| compound | space group | measured | method | bulk modulus K [GPa] |
|---|---|---|---|---|
| Hf3S6Sc | No. 12 | - | r2SCAN+rVV10 | 88 |
| C12H10Cl2NNaO5 | No. 2 | - | r2SCAN+rVV10 | 19 |
| Co2LiNi5 | No. 42 | - | r2SCAN | 182 |
| Al5La2Zn12 | No. 166 | - | r2SCAN | 84 |
| AlBiCl6 | No. 148 | - | BEEF-vdW | 27 |
| PrH3 | Pnnm | - | r2SCAN | 79 |
| Ca2Cu9Zn8 | No. 166 | - | r2SCAN | 100 |
| BaF6Te | No. 14 | - | r2SCAN+rVV10 | 41 |
| AlNbW | No. 74 | - | PET-OMat-S (machine-learned potential) | 187 |
| BaGa2In6 | No. 123 | - | PBEsol | 43 |
| Bi2CaIn | No. 123 | - | r2SCAN+rVV10 | 37 |
| Ni4H | Pm-3m | - | r2SCAN | 212 |
| C18H14CuN8 | No. 2 | - | r2SCAN+rVV10 | 11 |
| Rh6ZnAgGa4 | I4/mmm | - | PBEsol | 202 |
| Ga2PSb5Sn2Zn2 | No. 5 | - | PET-OMat-S (machine-learned potential) | 44 |
| Ca2Zn3Al6 | P-62m | - | r2SCAN | 66 |
| ClOTi | No. 59 | bulk modulus = 31 GPa (orthorhombic layered oxyhalide, ambient-pressure phase, 300 K, synchrotron x-ray powder diffraction) | revPBE+D3 | 49 |
| NOP | No. 9 | NOP (alloy, I-42d): bulk modulus = 71 GPa (X-ray diffraction in a diamond anvil cell to 48 GPa) | r2SCAN | 58 |
| B6Co12La | No. 166 | - | r2SCAN | 209 |
| Al2Ca2Ge3 | No. 12 | - | r2SCAN | 56 |
| GaLaPdY | No. 38 | - | r2SCAN | 69 |
| AsGeNb2Si2 | No. 99 | - | PBEsol | 166 |
| Ag2GeMgS4 | No. 82 | - | r2SCAN | 60 |
| Mg2Si | No. 225 | bulk modulus = 55 GPa (Voigt average from measured stiffnesses) | optB88-vdW | 54 |